First-principles data

compound; symmetry; experiment; theory; calculated maximum bandgap in the neighbourhood of the Fermi energy [eV]; calculated energy gap between occupied and unoccupied states [eV]
Cu2GaAlO4; Pmma; CuAl0.5Ga0.5O2 (alloy, R-3m): band gap 2.84 eV (optical absorption); SCAN+rVV10; 1.746; 1.746